DFT-HSE06 run on heazlewoodite-type trinickel diselenide finished: calculated band gap = 0.00 eV
DFT-r2SCAN run on Fe3Ga2Te6 (space group P-3m1) finished: magnetic moment = 0.00 μB/atom
DFT-r2SCAN run on BiTlAg2Cl6 (space group R3, no. 146) (remark: without LO-TO splitting) finished: highest zone-center phonon = 252 cm-1
DFT-r2SCAN run on AuPd7Te2 (space group I4/mmm, no. 139) finished: shear modulus = 25.0 GPa, Young's modulus = 70.7 GPa, Poisson ratio = 0.41, density = 11 g/cm³, hydrostatic bulk modulus = 135 GPa, universal anisotropy index = 3.1
HISS+SOC run on Bi2SnHg (space group Fm-3m, no. 225), (110) face, 13.5 Å film (remark: doubtful: it includes the strain energy of another functional's geometry) finished: surface energy = 0.19 J/m2
r²SCAN+rVV10 run on lead carbonate (PbCO3) (space group Pmmn, no. 59), at 8 GPa (remark: doubtful: two programs disagree under rev-vdW-DF2) finished: electron effective mass = 1.23 m_e
DFT-r2SCAN run on Pd3NiGe4 (space group Pm, no. 6) finished: formation energy = -0.36 eV/atom
DFT-r2SCAN run on KVO6S (space group P212121, no. 19), at 300 K finished: lattice thermal conductivity (b) = 0.79 W/(m K), lattice thermal conductivity (c) = 0.82 W/(m K)
DFT-r2SCAN run on Sc6AuSe5 (space group C2/m, no. 12) finished: nearest neighbours (Au–Sc) = 2.69 Å, nearest neighbours (Sc–Se) = 2.74 Å
DFT-r2SCAN run on CoMnScC2 (space group I-4m2, no. 119) finished: permittivity at 633 nm (ε1) = 4.2, permittivity at 633 nm (ε2) = 20
DFT-HSE06 run on melt-quenched amorphous Al2HfO5, S at the Al position, mean over sites (remark: this method missed its lab check; a learned potential made the glass; only 2 of 6 sites gave a value) finished: vertical level above valence band (charge +1 to +2) = -0.10 eV, vertical level below conduction band (charge +1 to +2) = 5.96 eV
r²SCAN with spin–orbit coupling run on RhFe3O (space group Pm-3m, no. 221) finished: orbital moments (spins along a, Fe) = 0.063 μB, orbital moments (spins along a, Rh) = 0.072 μB
DFT-PBEsol run on zinc germanate (Zn2GeO4) (space group I41/amd, no. 141), In at the Ge position, 1 in 4 finished: substitution energy = 2.24 eV
r²SCAN+rVV10 run on Ag2Ba2Se3 (space group C2/m, no. 12) finished: calculated least direct gap = 1.55 eV
DFT-r2SCAN run on Sc2Zr2Co2In5 (space group P2/m) finished: log moment slope with log volume = 1.86, hydrostatic bulk modulus = 85.7 GPa
DFT-HSE06 run on thallium(I) nitrite (TlNO2) (space group P3121, no. 152), -2.4% biaxial strain in the (0001) plane finished: lattice constant a = 5.549 Å, lattice constant c = 7.711 Å, density = 6.066 g/cm³, mean distance to the nearest neighbour = 1.653 Å, shortest distance from Tl to its first shell of neighbours = 2.862 Å, longest distance from Tl to its first shell of neighbours = 3.323 Å [measured: unstrained TlNO2 (P3121): a = 5.549, c = 7.323 Å (neutron powder diffraction); unstrained TlNO2 (Pm-3m): density = 5.7 g/cm³ (298 K)]
DFT-HSE06 run on Cd2HgS2Se (space group R3m, no. 160), on the lattice of HgMg2S2Se finished: lowest optical phonon at the zone centre (negative if imaginary) = 21.02 cm⁻¹
MACE-MPA-0 (machine-learned potential) run on WMn2AlB4 (space group Pmmm), on the lattice of CrMn2AlB4 finished: bulk modulus = 330 GPa
TASK run on rocksalt barium sulphide finished: calculated smallest direct gap = 3.659 eV [measured: smallest direct gap = 3.94 eV (NaCl type, single crystal, 2 K, direct gap at X point)]
DFT-r2SCAN run on ScPd on 6H-SiC(0001) finished: interface energy = 1.51 J/m²
r²SCAN+U run on NbVF6 (space group P-1) finished: percent change of axes for 1 percent of volume (a) = 0.52, percent change of axes for 1 percent of volume (b) = 0.70, percent change of axes for 1 percent of volume (c) = 0.06
DFT-r2SCAN run on VZrBa2S6 (space group Fm-3m, no. 225) finished: permittivity at 633 nm (ε1) = 7.9, permittivity at 633 nm (ε2) = 6.0
DFT-r2SCAN run on Rh3SmB (space group Pm-3m, no. 221), (110) face, outermost layer a half layer of Rh, subsurface SmRhB finished: surface energy = 2.13 J/m2
DFT-r2SCAN run on Zn2PtHf (space group Cmcm, no. 63) finished: quadrupole coupling size (Zn) = 4.22 MHz, highest NQR line (Zn) = 1.22 MHz
DFT-r2SCAN run on SnNiBa (space group P21/c, no. 14) finished: interband ε2 (0.5 eV) = 45, interband ε2 (0.75 eV) = 35, interband ε2 (1 eV) = 30, interband ε2 (1.25 eV) = 23, interband ε2 (1.5 eV) = 17, interband ε2 (2 eV) = 12
r²SCAN+U shifted to the HSE06 gap run on MoSb4O12 (space group I4/mmm, no. 139) finished: refractive index at 589 nm (across c) = 2.17, refractive index at 589 nm (along c) = 2.24
rVV10 run on dicobalt boride (Co2B) (space group I4/mcm, no. 140) finished: spin moment of Co = 1.04 μB [measured: ordered moment = 0.764 μB (for Co, saturation magnetization)]
r²SCAN with spin–orbit coupling run on AuKTe (space group P63/mmc, no. 194), electrons (remark: The undoped crystal's own electrons and holes change the coefficient by 10 μV/K or more up to 10¹⁹ per cm³ at 300 K, up to 10¹⁹ at 600 K and up to 10²⁰ at 900 K, and the second set's often at heavier doping and lower temperature too. Those values hang on the overlap, and on giving electrons and holes the same relaxation time. r2SCAN can close a real gap) finished: highest power factor over relaxation time (300 K) = 3.5 ×10¹⁰ W/(m K² s), highest power factor over relaxation time (600 K) = 9.0 ×10¹⁰ W/(m K² s), highest power factor over relaxation time (900 K) = 13 ×10¹⁰ W/(m K² s)
DFT-HSE06 run on gallium(III) nitride (GaN), N-on-Ga antisite defect finished: emission width at 300 K (hole capture at charge 0) = 0.53 eV
DFT-PBEsol run on ordered In0.375Ga0.25Al0.375As (space group P222, no. 16), neutral As vacancy (next to 2 Al, 1 Ga and 1 In), 32-atom cell, from the pure elements finished: formation energy = 2.94 eV
DFT-PBEsol run on TiCu4Te4 (space group I-42m, no. 121), +1.5% uniaxial strain along [110], other dimensions held finished: lowest optical phonon at the zone centre (negative if imaginary) = 62.33 cm⁻¹
r²SCAN with spin–orbit coupling run on ZnMg8N6 (space group P63/mcm, no. 193) finished: valence spin splitting = 0.00 meV, valence spin splitting coefficient α = 0.00 eV Å, conduction spin splitting = 0.00 meV, conduction spin splitting coefficient α = 0.00 eV Å